{"formula": "NaBa2LaSi2O8", "sg": "P-3m1", "xc": "hybrid DFT (HSE06)", "theoretical band gap [eV]": 6.4}
{"formula": "rock salt PbS", "xc": "HSE06@PBE", "theoretical band gap [eV]": 0.6, "experiment": "band gap 0.41 eV (cubic, 298 K)"}
{"formula": "O3-NaRhO2", "sg": "R-3m", "xc": "DFT (PBEsol)", "theoretical band gap [eV]": 1.2, "experiment": "band gap 1.8 eV (298 K, UV-vis diffuse reflectance)"}
{"formula": "AlLi2N3Sr2", "sg": "P3m1", "xc": "r2SCAN+rVV10", "theoretical band gap [eV]": 1.6}